DFT results

According to GGA-PBEsol, lithium peroxide (space group P4$_{2}$/mnm) (pressure: 20 GPa) has a lowest Γ-point phonon frequency excluding acoustic modes (imaginary reported as negative) of -161.1 cm⁻¹.

At the r2SCAN+rVV10 with HSE06 band edges level, Mn on Ga's site in Ga4SnSb2Se (space group I-42m) (in the growth that favours it most) (remark: further charges may be stable) shows a formation energy (charge 0, Fermi level at VBM) of 1.43 eV and a formation energy (charge -1, Fermi level at VBM) of 1.53 eV.

At the HSE06 level, RhSrO$_{3}$ (space group Imma) shows a net spin moment of 0.20 μB per atom.

According to r²SCAN, B-type yttrium oxide (pressure: 10 GPa) has a cell volume per atom of 13.0 A^3/atom. Experiment gives Y2O3 (Ia-3) at ambient pressure a volume of 14.91 Å³/atom (diffraction).

According to r²SCAN, Dy2O2S (space group P-3m1) (remark: without LO-TO splitting) has an ω$_{max}$(Γ) of 475 cm⁻¹.

According to r²SCAN, gadolinium molybdate (space group P$\bar{4}$2$_{1}$m) has a rigidity modulus of 31 GPa and a Young's modulus of 79 GPa.

According to r²SCAN, NiPt3P8 (space group R-3) has a rigidity modulus of 129 GPa and a Young's modulus of 311 GPa.

According to HSE06, ScCu5 (space group P6/mmm) has an elastic constant C$_{33}$ of 204.2 GPa, an elastic constant C$_{44}$ of 36.51 GPa and a Poisson's ratio (Hill) of 0.318.

At the r2SCAN+rVV10 with HSE06 band edges level, H at an interstitial site in ordered AgIn$_{0.5}$Ga$_{0.5}$Te$_{2}$ (space group I$\bar{4}$) shows a transition level (+1/-1) above E$_{v}$ of 0.65 eV and a transition level (+1/-1) below E$_{c}$ of 0.49 eV.

According to GGA-PBEsol, Te substituting for Se (site 1 of 3) in Cu3SbSe4 (space group Pmn21) (1 in 16) has a ΔE$_{sub}$ of 0.37 eV.

At the r²SCAN level, Ni2AlSi (space group P63/mmc) shows a room-temperature resistivity of 5.8 micro-ohm cm.

According to r2SCAN+U+rVV10, MnPb$_{2}$Br$_{6}$ (space group C2/m) has a DOS effective mass m*$_{DOS}$ (holes) of 7.0 m_e, an effective density of states in the valence band at 300 K of 4.6e+20 per cm³ and a ΔE to next VB (same spin) of 0.00 eV.

At the r²SCAN level, Cu$_{2}$Pt$_{3}$ (space group R$\bar{3}$m) shows an electric field gradient V$_{zz}$ at Cu of -2.08 ×10²¹ V/m², an EFG asymmetry parameter η at the Cu site of 0.00, a magnitude of C$_{Q}$(Cu) of 11.0 MHz and a highest NQR transition frequency for Cu of 5.52 MHz.

According to GGA-PBEsol, LiMgPtP (space group F-43m) has a theoretical E$_{gap}$ of 0.00 eV.

According to r2SCAN+SOC, conduction electrons in ordered CuIn$_{0.5}$Al$_{0.5}$Te$_{2}$ (space group I$\bar{4}$) (remark: The undoped crystal's own electrons and holes change the coefficient by 10 μV/K or more up to 10¹⁸ per cm³ at 900 K, and the second set's often at heavier doping and lower temperature too. Those values hang on the gap, and on giving electrons and holes the same relaxation time. r2SCAN usually makes a gap too narrow. HSE06 gives these bands a gap of 1.34 eV) has a S at carrier concentration 1e+18 cm⁻³ and T = 900 K of -503 μV/K, a S at carrier concentration 1e+19 cm⁻³ and T = 900 K of -393 μV/K, a S at carrier concentration 1e+20 cm⁻³ and T = 900 K of -216 μV/K and a S at carrier concentration 1e+21 cm⁻³ and T = 900 K of -89 μV/K.

At the GGA-PBEsol level, HfVCN (space group P4/nmm) (remark: doubtful) shows an E$_{f}$ of -1.15 eV/atom.